Computed values

Formula, Space group, System, experiment, Functional, Remark, Result
bixbyite In2O3, Ia-3, W on In's site next to interstitial H, -, HSE06, -, (3+/4+) transition level above the valence band 2.07 eV; (3+/4+) transition level below the conduction band 0.53 eV
antiperovskite OSnSr₃, Pm3̄m, B_Sn center, -, r2SCAN+rVV10 with HSE06 band edges, -, acceptor ionization energy (1-/0) 0.09 eV; (1-/0) acceptor level below the conduction band 0.07 eV
As₄Ba₃Cu₂Mg₂, P3̄m1, -, -, HISS, -, calculated bandgap energy 1.08 eV
As₄HfNi₃PdTi₂, Pm, electrons as charge carriers, -, r2SCAN with spin–orbit coupling, "The undoped crystal's own electrons and holes change the coefficient by 10 μV/K or more up to 10²¹ per cm³ at 300 K, up to 10²¹ at 600 K and up to 10²¹ at 900 K, and the second set's often at heavier doping and lower temperature too. Those values hang on the overlap, and on giving electrons and holes the same relaxation time. r2SCAN can close a real gap. HSE06 gives these bands no gap", Seebeck coefficient α for a doping density of 1e+18/cm³ at 300 K -14 μV/K; Seebeck coefficient α for a doping density of 1e+19/cm³ at 300 K -16 μV/K; Seebeck coefficient α for a doping density of 1e+20/cm³ at 300 K -26 μV/K; Seebeck coefficient α for a doping density of 1e+21/cm³ at 300 K -65 μV/K
LiCoGeO4, Imma, -, -, r2SCAN+U, -, Co 3d PDOS per atom integrated over occupied states 7.2; band center ε_3d − E_VBM of occupied Co states -1.53 eV; Ge 4s PDOS per atom integrated over occupied states 0.6; band center ε_4s − E_VBM of occupied Ge states -7.33 eV; Ge 4p PDOS per atom integrated over occupied states 0.9; band center ε_4p − E_VBM of occupied Ge states -4.70 eV
Th3Pd4, R-3, -, -, r2SCAN, -, elastic stiffness C15 -2.3 GPa
CsCaAsO4, P21/m, -, -, r2SCAN, -, average Cs Bader charge 0.89 e; average Ca Bader charge 1.63 e; average As Bader charge 2.73 e; average O Bader charge -1.31 e
Ca3WO6, P21/c, "O vacancy, site 4e at 0.17 0.18 0.45", -, DD-RSH-CAM, further charges may be stable, "E_ZPL (hole capture, initial charge +1) 4.82 eV; lattice relaxation energy for hole capture by the +1 charge state 1.59 eV; ⟨ħω⟩ (h⁺ capture, initial q = +1) 52 meV; classical NMP hole-capture barrier (initial charge state +1) 1.65 eV; luminescence band maximum for radiative capture of a hole by the defect with charge +1 3.23 eV; emission FWHM at 300 K for hole capture in charge state +1 0.77 eV"
GeIr, P6₃/mmc, -, "GeIr (phase not stated): band gap = 0 eV (a metal, no gap)", r2SCAN, -, calculated bandgap energy 0.00 eV
As₂Ga₃Sb, P31m, -, -, SOGGA11, -, calculated bandgap energy 0.00 eV
BaCaAs2, P-62m, electrons, -, r2SCAN with spin–orbit coupling, "The undoped crystal's own electrons and holes change the coefficient by 10 μV/K or more up to 10¹⁸ per cm³ at 300 K, up to 10¹⁹ at 600 K and up to 10²⁰ at 900 K, and the second set's often at heavier doping and lower temperature too. Those values hang on the gap, and on giving electrons and holes the same relaxation time. r2SCAN usually makes a gap too narrow. HSE06 gives these bands a gap of 0.46 eV", Seebeck coefficient α for a doping density of 1e+18/cm³ at 600 K -196 μV/K; Seebeck coefficient α for a doping density of 1e+19/cm³ at 600 K -246 μV/K; Seebeck coefficient α for a doping density of 1e+20/cm³ at 600 K -217 μV/K; Seebeck coefficient α for a doping density of 1e+21/cm³ at 600 K -33 μV/K
BiIO₂Sr, Cmcm, -, volume = 22.80 Å³/atom (diffraction), r2SCAN, -, volume per atom 23.3 Å^3/atom
Cu₃Nb₂, I4/mmm, -, -, PBEsol, -, volume per atom 14.0 Å^3/atom
L10 CuNi, P4/mmm, vanadium dissolved at low concentration, -, r2SCAN, it replaces Cu; with a chemical potential of 0.0 eV for the replaced atom, impurity solution energy relative to its pure element -1.23 eV
BaO₉Si₄, P321, -, -, r2SCAN, -, phonon MFP at 50% of cumulative κ_L at 300 K from the Boltzmann transport equation with r2SCAN 20.5 nm; relative weight of four-phonon processes in the scattering of heat-conducting phonons at 300 K (r2SCAN Boltzmann transport) 5.0 %
scandium oxychloride (ScOCl), Pmmn, "V_Cl center, in the growth that favours it most", -, r2SCAN+rVV10 with HSE06 band edges, further charges may be stable, defect formation energy at mid-gap -0.29 eV
FeO₆Sr₂Ta, P2₁/c, -, -, r2SCAN+U, -, average Sr Bader charge 1.63 e; average Fe Bader charge 1.96 e; average Ta Bader charge 2.97 e; average O Bader charge -1.37 e
AgKO₂, C2/c, -, -, HSE06, -, lowest optical phonon frequency at Γ (imaginary shown as negative) 95.08 1/cm
ZnNiTiO4, Imma, -, -, r2SCAN+U, -, mean local plus induced spin moment per Ni atom 2 μ_B
La₂Ni₃PdSb₄, P4̄m2, -, -, r2SCAN, -, interband imaginary permittivity ε″ at 0.5 eV 57; interband imaginary permittivity ε″ at 0.75 eV 46; interband imaginary permittivity ε″ at 1 eV 24; interband imaginary permittivity ε″ at 1.25 eV 19; interband imaginary permittivity ε″ at 1.5 eV 18; interband imaginary permittivity ε″ at 2 eV 16
cubic Pd (111) on a tetragonal CoPt (101) substrate, -, -, -, r2SCAN+rVV10, -, interface separation energy 4.04 J/m^2; minimum distance across the interface d_min 2.65 Å; Φ(Pd) − Φ(CoPt) 0.291 eV
GaNPtSr₂, P2₁/m, -, -, r2SCAN, -, absorptive part ε_2 of the interband dielectric function averaged from 800 to 2500 nm 17
GdSn₂Zn, P4/nmm, -, -, r2SCAN, -, unsigned quadrupole coupling constant (QCC) of Zn 4.87 MHz; highest zero-field quadrupole resonance frequency of the Zn nuclei 1.46 MHz
AcAg₄Ba, P6/mmm, -, -, r2SCAN, -, average Ba Bader charge 1.27 e; average Ac Bader charge 1.66 e; average Ag Bader charge -0.73 e